Simulation summary

- monoclinic Cs₂BaPb₂S₄ [C2/m, no. 12]: DFT-HSE06 computed band gap 1.94 eV
- tetragonal Rh₄Au [I4/m, no. 87]: LAK computed band gap 0.00 eV
- fcc elemental rhodium, +2.4% axial strain in the [111] direction: DFT-HSE06 computed band gap 0.00 eV [lab value: unstrained Rh (Fm-3m): band gap = 0 eV (a metal, no gap)]
- Cs4SnSiSe6 [Cm]: DFT-HSE06 computed band gap 2.78 eV
- triclinic Sn₂HfGe₃Se₁₂ [P1, no. 1]: DFT-HSE06 computed band gap 2.08 eV
- PbFCl-type BaFBr: DFT-PBEsol computed band gap 4.67 eV [lab value: band gap = 8.3 eV (excitation spectrum threshold)]
- alpha-calcium difluoride: WC computed band gap 7.28 eV [lab value: band gap = 12.6 eV]
- cubic KF (potassium fluoride) [Fm3̄m, no. 225]: r2SCAN0 computed band gap 9.49 eV [lab value: band gap = 11.0 eV (NaCl structure, approximate value)]
- TlCuF3 [I4/mcm]: DFT-HSE06 computed band gap 3.66 eV
- Ruddlesden-Popper barium orthoplumbate [I4/mmm, no. 139]: r2SCAN+rVV10 computed band gap 1.76 eV [lab value: band gap = 1.7 eV (tetragonal, powder)]
- triclinic Ti₂Mo₈AlNi [P1̄, no. 2], P = 9 GPa: DFT-HSE06 computed band gap 0.00 eV
- tetragonal SnO₂ (tin(IV) oxide) [P4₂/nmc, no. 137]: DFT-HSE06 computed band gap 2.63 eV [lab value: SnO2 (P42/mnm): band gap = 3.6 eV (300 K, optical)]
- rhombohedral Hg₂Cd₃Te₅ [R3m, no. 160], biaxially strained by +2% in the (112̄0) plane: SOGGA computed band gap 0.00 eV
- monoclinic Ge₂VO₆ [C2/c, no. 15]: DFT-HSE06 computed band gap 2.81 eV
- K2CdPbO4 [P2/m]: HISS+SOC computed band gap 3.21 eV
- orthorhombic CoRu₂O₆ [Cmmm, no. 65]: DFT-HSE06 computed band gap 0.65 eV
- CuV2(P2O7)2 [P21/c]: r2SCAN+U computed band gap 0.55 eV
- rhombohedral ZnInAsSe [R3m, no. 160]: G0W0 with spin-orbit coupling computed band gap 0.99 eV
- rhombohedral Cs₂RbZn₃H₉ [R3̄m, no. 166]: DFT (LDA) computed band gap 0.00 eV
- hexagonal MgAg₂Zn₉ [P6/mmm, no. 191]: DFT-r2SCAN computed band gap 0.00 eV
- trigonal Mg₃Pt₂ZnSi₂ [P3m1, no. 156]: DFT-PBEsol computed band gap 0.00 eV
- monoclinic HfTi₂Se₆ [C2/m, no. 12], biaxially strained by -0.8% in the (001) plane: v2-sregTM computed band gap 0.00 eV
- Rb4YNp3O12 [Im-3m]: DFT-HSE06 computed band gap 2.77 eV
- orthorhombic BiGaO₄ [Cmmm, no. 65]: DFT-r2SCAN computed band gap 0.00 eV
- cubic HgGa₂O₄ [Fd3̄m, no. 227], start: r²SCAN: GW (G0W0 from r2SCAN) computed band gap 2.52 eV
- Pd2HgCu3 [P4/mmm]: DFT-HSE06 computed band gap 0.00 eV
- wolframite-type gallium orthotantalate: DFT-r2SCAN computed band gap 4.09 eV [lab value: band gap = 4.61 eV (powder, diffuse reflectance)]
- monoclinic Zn₂MoO₄(TeO₃) [P2₁, no. 4]: r2SCAN, corrected for spin-orbit coupling computed band gap 3.81 eV
- Na2TlInBr4 [P2/m]: r2SCAN+SOC computed band gap 2.55 eV
- orthorhombic BaSr₃O₃ [Imm2, no. 44]: WC computed band gap 0.27 eV
- TlBeGaBr4 [P21/m]: DFT-HSE06 computed band gap 3.68 eV
- Hf2ZrN2 [R-3m]: r2SCAN+rVV10 computed band gap 0.00 eV